When ScFe2 (Fd-3m, Z = 8, diffraction) is measured, the unit cell volume is 348.8 Å³.
Researchers measured C4S2BrN2Cl (Pnma, 40 atoms per cell, 100 K, diffraction) and found that its unit cell volume is 743.6 Å³.
When GdOs2 (P63/mmc, 12 atoms per cell, diffraction) is measured, the unit cell volume is 216.5 Å³.
Researchers measured Cu9Se4Cl6O14 (C2/m, Z = 2, diffraction) and found that its unit cell volume is 1061 Å³.
Researchers measured Hg3Zr (ordered Cu3Au type, Pm-3m, 4 atoms per cell) and found that its unit cell volume is 83.17 Å³.
When UAlRh (P-62m, Z = 3, diffraction) is measured, the unit cell volume is 169.1 Å³.
When La2GaRh2 (Cmce, 20 atoms per cell, single crystal, 295 K, single-crystal X-ray diffraction) is measured, the unit cell volume is 437.4 Å³.
Researchers measured IrSi3 (Na3As type, P63/mmc, Z = 2) and found that its unit cell volume is 108.3 Å³.
Researchers measured Ag2BaSnSe4 (I222, Z = 2) and found that its unit cell volume is 444.9 Å³.
Researchers measured SbI3 (R-3, hexagonal axes, 24 atoms per cell, diffraction) and found that its unit cell volume is 1013 Å³.
When W5Ge3 (D8l Cr5B3-type, I4/mcm, 32 atoms per cell, high-pressure synthesised phase) is measured, the unit cell volume is 457.8 Å³.
Researchers measured LiCu2O2 (orthorhombic zigzag-ladder structure, Pnma, Z = 4, 300 K, Pnma setting) and found that its unit cell volume is 203.2 Å³.